Task: estimate the PET-OMat-S (machine-learned potential) result for Mn2As in P4/nmm.
Answer: lowest optical phonon at the zone centre (negative if imaginary) 63.33 cm⁻¹

Task: estimate the r²SCAN result for brownmillerite Sr2In2O5 ((100) plane strained biaxially by -1.2%).
Answer: lowest optical phonon at the zone centre (negative if imaginary) 65.11 cm⁻¹, mean electronic relative permittivity 3.852 and long-wavelength refractive index (mean over directions) 1.962

Q: What does r²SCAN give for Si2GeSn in Cm (-0.5% uniaxial deformation along [010])?
A: The lowest optical phonon at the zone centre (negative if imaginary) is 31.76 cm⁻¹.

Task: estimate the GGA-PBEsol result for LaBiFeAlO6 in R3 (remark: not the ground state).
Answer: lowest optical phonon at the zone centre (negative if imaginary) 89.02 cm⁻¹

Task: estimate the HSE result for SrCaLa2Rh in P4/mmm.
Answer: lowest optical phonon at the zone centre (negative if imaginary) 57.24 cm⁻¹

Q: What does r²SCAN give for Ga3AlPAs3 in Pmm2 (biaxially strained by +1.5% in the (001) plane, cell otherwise fixed)?
A: The lowest optical phonon at the zone centre (negative if imaginary) is 78.74 cm⁻¹, the mean electronic relative permittivity is 10.40 and the long-wavelength refractive index (mean over directions) is 3.225.

Task: estimate the r2SCAN+D3(BJ)-ATM result for CdMgS2 in Pmn21 (uniaxial [001] strain of +2.4%, laterally clamped).
Answer: lowest optical phonon at the zone centre (negative if imaginary) 50.07 cm⁻¹, mean electronic relative permittivity 4.516 and long-wavelength refractive index (mean over directions) 2.125

Q: What does PET-OMat-S (machine-learned potential) give for Ag3NbSeTe3 in R3m?
A: The lowest optical phonon at the zone centre (negative if imaginary) is 26.57 cm⁻¹.

Q: What does GGA-PBEsol give for Ag3Cu4 in I4/mmm?
A: The lowest optical phonon at the zone centre (negative if imaginary) is 71.49 cm⁻¹.

Q: What does PET-OMAD-S (machine-learned potential) give for RbKCd2P2 in P-3m1?
A: The lowest optical phonon at the zone centre (negative if imaginary) is 45.60 cm⁻¹.

Q: What does SG4 give for In5GaP4Sb2 in C222 (+0.5% uniaxial deformation along [010])?
A: The lowest optical phonon at the zone centre (negative if imaginary) is 39.28 cm⁻¹.

Q: What does MACE-MPA-0 (machine-learned potential) give for Li2CuAsS4 in I-42m?
A: The lowest optical phonon at the zone centre (negative if imaginary) is 94.74 cm⁻¹.

Task: estimate the r²SCAN result for Hf3TiSn2 in Fmm2.
Answer: lowest optical phonon at the zone centre (negative if imaginary) 34.16 cm⁻¹

Q: What does GGA-PBEsol give for BiCuSeO in P4/nmm ((001) plane strained biaxially by -0.75%)?
A: The lowest optical phonon at the zone centre (negative if imaginary) is 55.06 cm⁻¹, the mean lattice thermal conductivity at 300 K is 1.960 W/(m K), the lattice thermal conductivity across the c axis at 300 K is 2.459 W/(m K) and the mean lattice thermal conductivity at 300 K with a single isotope of each element is 1.962 W/(m K).
Measurements on unstrained BiCuSeO (P4/nmm) find a thermal conductivity of 0.9 W/(m K) (298 K, lattice part). Measurements on unstrained BiCuSeO (P4/nmm) find a thermal conductivity of 0.89 W/(m K) (polycrystal, 90% dense, 300 K, laser flash).

Q: What does GGA-PBEsol give for Rb2CdZn2S4 in C2/m?
A: The lowest optical phonon at the zone centre (negative if imaginary) is 38.97 cm⁻¹.

Q: What does PET-MAD-S 1.6 (machine-learned potential) give for Ag3PS4 in P-43m (+1.5% biaxial strain in the (111) plane)?
A: The lowest optical phonon at the zone centre (negative if imaginary) is 19.86 cm⁻¹.